orthorhombic Sb2O5C (Fdd2, No. 43) was studied in DFT-r2SCAN, where its volume per atom equals 16.0 Å³/atom. monoclinic Ga2Fe2Lu2C (C2/m, No. 12) was studied in DFT-r2SCAN, where its volume per atom equals 15.9 Å³/atom. stumpflite (PtSb) was studied in DFT-PBEsol, where its volume per atom equals 20.6 Å³/atom. As measured, it has a volume of 20.20 Å³/atom (diffraction). Within DFT-r2SCAN, cubic Pb2Si3O8 (I-43m, No. 217) is found to have a volume per atom of 14.3 Å³/atom. antiperovskite Sc3AlC (Pm-3m) was studied in DFT-PBEsol, where its volume per atom equals 17.8 Å³/atom. zinc-blende aluminum antimonide (+0.5% biaxial strain in the (001) plane) was studied in PET-OMat-S (machine-learned potential), where its volume per atom equals 30.4 Å³/atom. As measured, unstrained AlSb (F-43m) has a volume of 28.86 Å³/atom (diffraction). Within DFT-r2SCAN, NaNbWO6 (R3) is found to have a volume per atom of 14.3 Å³/atom. Within DFT-PBEsol, PdPb (Pm-3m) is found to have a volume per atom of 19.9 Å³/atom. Within DFT-r2SCAN, ThNbO4F (Pnma) is found to have a volume per atom of 16.9 Å³/atom. Within r2SCAN+rVV10, orthorhombic diselenium dibromide (Pbcn, No. 60) is found to have a volume per atom of 31.7 Å³/atom. Experiment gives Se2Br2 (Aea2) a volume of 31.48 Å³/atom (diffraction). Within r2SCAN+rVV10, trigonal Mg2CaAs2 (P-3m1, No. 164) is found to have a volume per atom of 23.1 Å³/atom. Experiment gives it a volume of 23.26 Å³/atom (diffraction). monoclinic Pt5Sc2NpLu2 (P21/m, No. 11) was studied in DFT-r2SCAN, where its volume per atom equals 20.3 Å³/atom. cubic GaZrCu2 (Fm-3m, No. 225) was studied in DFT-PBE, where its volume per atom equals 15.2 Å³/atom. Within DFT-r2SCAN, tetragonal Au3Ba2Ge5 (P4mm, No. 99) is found to have a volume per atom of 22.9 Å³/atom. Within r2SCAN+U, monoclinic FeNa2O3 (C2/m, No. 12) is found to have a volume per atom of 10.8 Å³/atom. Within r2SCAN+rVV10, cubic Cs6OTe2 (Fm-3m, No. 225) is found to have a volume per atom of 41.1 Å³/atom. Within r2SCAN+rVV10, tetragonal Ca2Ba2Sb2O (I4/mmm, No. 139) is found to have a volume per atom of 30.0 Å³/atom. T2-MgAl2C2 (P-3m1) (-1% uniaxial strain along [11-20]) was studied in PET-OMat-S (machine-learned potential), where its volume per atom equals 11.5 Å³/atom. As measured, unstrained MgAl2C2 (P-3m1) has a volume of 11.49 Å³/atom (298 K, diffraction). Within DFT-r2SCAN, TaV3H4 (C2/m) is found to have a volume per atom of 8.5 Å³/atom. triclinic K2ClF6H (P-1, No. 2) was studied in DFT-HSE06, where its volume per atom equals 17.7 Å³/atom. orthorhombic Cu3Pt (Pmmm, No. 47) was studied in DFT-r2SCAN, where its volume per atom equals 12.5 Å³/atom. Within PET-OMAD-S (machine-learned potential), cubic Rh3Pd (Pm-3m, No. 221) is found to have a volume per atom of 13.7 Å³/atom. zinc-blende gallium arsenide (-1% uniaxial strain along [110]) was studied in DFT-PBE, where its volume per atom equals 23.6 Å³/atom. Experiment gives unstrained GaAs (F-43m) a volume of 22.59 Å³/atom (diffraction). Within DFT-r2SCAN, monoclinic MgAc2PbO6 (P21/c, No. 14) is found to have a volume per atom of 14.3 Å³/atom. Within r2SCAN+rVV10, rhombohedral lithium hexahydroxoplatinate(IV) (R3, No. 146) is found to have a volume per atom of 7.4 Å³/atom. Ti2NiAl3 (Cmcm) was studied in DFT-r2SCAN, where its volume per atom equals 14.8 Å³/atom. Within DFT-r2SCAN, tetragonal FeCrB2 (I41md, No. 109) is found to have a volume per atom of 8.2 Å³/atom. trigonal TaHf2C2N (P-3m1, No. 164) was studied in SevenNet-l3i5 (machine-learned potential), where its volume per atom equals 11.8 Å³/atom. chalcopyrite magnesium germanium phosphide was studied in r2SCAN+rVV10, where its volume per atom equals 21.9 Å³/atom. Within MACE-MPA-0 (machine-learned potential), InTi2C MAX phase is found to have a volume per atom of 15.3 Å³/atom. NaBeF3 (P21/c) was studied in r2SCAN+rVV10, where its volume per atom equals 10.4 Å³/atom. Within DFT (LDA), tetragonal ordered Sc0.5Ga0.5N (P4/mmm, No. 123) (-0.8% uniaxial strain along [100]) is found to have a volume per atom of 10.2 Å³/atom.